Crystal, Space group, Case, Method, Remark, Result, measured
TiFe6P4, P-6m2, -, r2SCAN, -, volume 11.6 Å³ per atom, -
KNaSmTaO5, P4/nmm, "fluorine-for-oxygen substitution (F_O), Wyckoff position 8j (0.02, 0.02, 0.67), chemical potential limit giving the lowest defect formation energy", r²SCAN with HSE06 band edges, further charges may be stable, ΔH_f (E_F = E_VBM + E_g/2) -0.58 eV, -
CaMnCoP2, I-4m2, -, r2SCAN, -, V_zz at the Ca nucleus -0.58 ×10²¹ V/m²; Ca-site field-gradient asymmetry parameter 0.00; Ca NQCC (absolute value) 0.570 MHz; highest Ca NQR frequency 0.122 MHz; V_zz at the Mn nucleus 2.23 ×10²¹ V/m²; Mn-site field-gradient asymmetry parameter 0.00, -
TiNbMnCo, P4mm, -, r²SCAN with spin–orbit coupling, -, orbital moment per Ti atom (M ∥ c) -0.002 Bohr magnetons; orbital moment per Nb atom (M ∥ c) -0.003 Bohr magnetons; orbital moment per Mn atom (M ∥ c) 0.000 Bohr magnetons; orbital moment per Co atom (M ∥ c) 0.046 Bohr magnetons; Nb orbital moment for magnetization along the a axis -0.003 Bohr magnetons, -
Y2BiO2(001) [I4/mmm]/RuP2(101) [Pnnm] stack, -, -, r²SCAN+rVV10, -, shortest nearest-neighbor distance across the interface 2.85 Å; potential step due to the interface dipole -0.69 eV, -
WTa2VC3, R3m, -, PET-OMat-S (machine-learned potential), -, G_Hill 64.12 GPa; Hill-averaged Young's modulus 178.5 GPa; C11 484.7 GPa; C12 164.7 GPa; C13 185.0 GPa; C33 442.7 GPa, -
W(TeO3)3, P63, -, DD-r²SCANH with spin-orbit coupling, -, DD-r2SCANH minimum direct gap minus fundamental gap 0.02 eV, -
NiSO4·H2O, C2/c, -, r²SCAN+U and HSE06, -, static dielectric constant κ 5.9, -
MgAl2S4, Fd-3m, temperature: 300, r²SCAN+rVV10, -, "maximum directional lattice thermal conductivity at 300 K from the Boltzmann transport equation with r2SCAN 11.14 W/m-K; κ_L (avg., isotopically pure, 300 K, r2SCAN-BTE) 11.23 W/m-K; four-phonon contribution to the total scattering rate of heat-carrying phonons at 300 K (BTE, r2SCAN) 4.4 %; r2SCAN BTE mean free path Λ_50 at 50% thermal conductivity accumulation at 300 K 75.3 nm; lattice thermal conductivity along the a axis at 300 K from the Boltzmann transport equation with r2SCAN 11.14 W/m-K; κ_lat,b (300 K, BTE, r2SCAN) 11.14 W/m-K", -
LiV3O8, P21/m, -, r2SCAN, -, m_h* along b 3.1 m_e; effective mass of holes at an angle of 27° to [101] 5.2 m_e; effective mass of holes at an angle of 4° to [10−1] 8.3 m_e, -
La2VAgN, P4/mmm, -, r2SCAN, -, formation enthalpy -0.72 eV per atom, -
NaLiMoCl6, P-31c, -, r²SCAN+U, -, average QTAIM atomic volume of Na 9.5 Å^3; average QTAIM atomic volume of Li 3.6 Å^3; average QTAIM atomic volume of Mo 12.4 Å^3; average QTAIM atomic volume of Cl 31.1 Å^3, -
InAlSb2, P-4m2, "Sn on In's site, in the growth that favours it most", r²SCAN+rVV10 with HSE06 band edges, further charges may be stable, ΔH_f (E_F = E_VBM + E_g/2) 0.38 eV, -
Ba2NiAs2, I4/mmm, -, r2SCAN, -, average DOS within approximately ±0.2 eV of the Fermi level 0.342 states/eV per atom; spin polarisation near the Fermi level -64.94 %; maximum spin magnetic moment on a single atom 1.047 Bohr magnetons, -
C15H16N2O5S, P-1, -, r²SCAN+rVV10 shifted to the HSE06 gap, -, static index of refraction (electronic only) 1.73; electronic dielectric constant 2.98; n at 589 nm 1.76; long-wavelength refractive-index anisotropy 0.203; birefringence value (Δn) at λ = 589 nm 0.224; Abbe coefficient 25, -
P42/n Zr3Si(100) on Fm-3m Pd(100), -, -, r²SCAN+rVV10, -, ideal work of separation 4.93 J m-2; shortest nearest-neighbor distance across the interface 2.36 Å; Φ(Zr3Si) − Φ(Pd) -1.44 eV, -
HgSbO2F, P21/m, -, rVV10, -, K_0 46 GPa, -
Al2TeS, P4/mmm, at the lattice parameters of Ga2TeS, HSE06, -, calculated band gap 0.00 eV, -
PbPdO2, Imma, -, r2SCAN, -, average Bader charge of Pb 1.26 e; average Bader charge of Pd 0.83 e; average Bader charge of O -1.05 e, -
Mg3Cd3Se2Te4, P3m1, -, TASK, -, calculated band gap 2.48 eV, -
YSi2, P6/mmm, "(10-11) surface, 10.4 Å film", PBEsol, -, calculated band gap 0.00 eV, "bulk YSi2 (phase not stated): band gap = 0 eV (metallic, no gap)"
NiCr3(PO4)6, P1, -, r²SCAN+U, -, magnetisation μ_0M 0.11 T; spin polarisation P(E_F) 100 %, -
SmSF, P4/nmm, at 12 GPa, HSE06, doubtful, calculated band gap 0.97 eV, SmSF (P4/nmm) at ambient pressure: band gap = 2.53 eV (optical absorption edge)
Ti5PtSb3, P63/mcm, -, r2SCAN, -, average Bader charge of Ti 1.16 e; average Bader charge of Pt -1.44 e; average Bader charge of Sb -1.46 e, -
BiZn2VO6, P-1, -, r2SCAN, -, static dielectric constant κ 14.8, -
monoclinic ZrO2, P21/c, C on O's site next to Ga on Zr's site, HSE06, -, binding energy (> 0 is attractive) for E_F at midgap 3.04 eV; binding energy (> 0 is attractive) for neutral pair from neutral constituents 3.89 eV, -
WAlO4, Cmmm, -2% biaxial strain in the (001) plane, PBEsol, -, average DOS within approximately ±0.2 eV of the Fermi level 0.212 states/eV per atom; E(ε) − E(0) 12.86 meV atom⁻¹; ⟨σ_∥⟩ (tension positive) -10.62 GPa, -
alpha-HfMo2O8, -, "fluorine-for-oxygen substitution (F_O), 12i site, fractional coordinates 0.05, 0.36, 0.8, growth regime where this defect forms most readily", r²SCAN+rVV10 with HSE06 band edges, further charges may be stable, defect formation energy at the valence band maximum (q = +1) -2.51 eV; defect formation energy at the valence band maximum (q = 0) 1.24 eV, -
LiNbO3-type PbZnO3, -, -, r2SCAN, -, ab-plane hole mass 2.2 m_e; hole effective mass along [001] 3.1 m_e, -
Ti3TaO8, P1, -, r²SCAN+U shifted to the HSE06 gap, -, calculated blueshift of the absorption onset from the bandgap 0.01 eV; photon energy at which the direct absorption coefficient reaches 10 μm⁻¹ 1.65 eV; absorption coefficient at 589 nm from direct transitions 5.2 per μm; photovoltaic efficiency limit of a 0.5 μm film from direct optical transitions 29.9 %, -
bixbyite In2O3, -, hydrogen-gallium pair (H_i–Ga_In), HSE06, -, binding energy (> 0 is attractive) for (Ga_In–H_i) (q = +1) formed from Ga_In (q = 0) + H_i (q = +1) 0.24 eV, -
Rh5SnSi, P4/mmm, -, r2SCAN, -, K_0 222 GPa, -